IrBi4I2 (iridium bismuth iodide) in I4/m, #87 by r²SCAN+rVV10 => volume 35 Å³/atom
ordered Zr0.25Ti0.75N in Pm-3m, #221, -2% [001] uniaxial strain by MACE-MPA-0 (machine-learned potential) => energy relative to the unstrained cell 6.328 meV/atom, uniaxial stress, positive in tension -10.12 GPa
L12 Al3Sc in Pm-3m, #221 by DFT (PBEsol) (remark: without LO-TO splitting) => highest zone-center phonon frequency 338 cm-1
zincblende AlAs, +4.5% [001] uniaxial strain by DFT (PBE) => energy relative to the unstrained cell 11.20 meV/atom, uniaxial stress, positive in tension 3.534 GPa
Ge, doped with 10^20.35 cm⁻³ Ga, grown at 650 °C with 10^−1 bar of hydrogen, annealed at 300 °C by VASP (PBEsol with hybrid band edges) => log10 of the holes per cm³ 20.35
CaCrSiO4 in F222 by r²SCAN+rVV10 => calculated least direct gap 2.37 eV
BeNH in P4/nmm, #129, carriers: electrons by PBEsol, with HSE06's band energies => acoustic phonons' share of the electrons' resistance, to the nearest 5% 50 %, electrons' density-of-states mass on HSE06's bands 0.51 mₑ
B2 AgSc, external pressure of 10 GPa by revPBE => volume 19 Å³/atom; vs expt.: AgSc (Pm-3m) at ambient pressure: volume = 19.86 Å³/atom (diffraction)